Compound, Space group, System, Functional, Calculated band gap [eV], observed
SrBa₂O₃, No. 12, C2/m-ordered, DFT (r2SCAN), 2.70, -
Ta2V, P4/nmm, -, HSEsol, 0.00, -
CsTlCl4, P21/c, -, r2SCAN+rVV10, 2.90, -
Al₃Be₂MnMg₃, No. 189, -, DFT (PBEsol), 0.00, -
D03 WTa₃, -, -, DFT (r2SCAN), 0.00, -
V₂MgI₆, No. 12, -, r2SCAN+U+rVV10, 2.79, -
Rb₆O₅PCl, No. 216, -, hybrid DFT (HSE06), 3.00, -
LaSO, No. 139, -, DFT (PBEsol), 1.80, "LaSO (Cmce): band gap = 2.56 eV (powder, diffuse reflectance)"
Hg₂AgBS₄, No. 82, -, hybrid DFT (HSE06), 1.27, -
Cs6RbOBr, P312, -, hybrid DFT (HSE06), 0.00, -
ZnCdSr₂O₂S₂, No. 156, -, BLYP, 2.00, -
Ba6RhS2Cl3, C2/m, -, hybrid DFT (HSE06), 0.00, -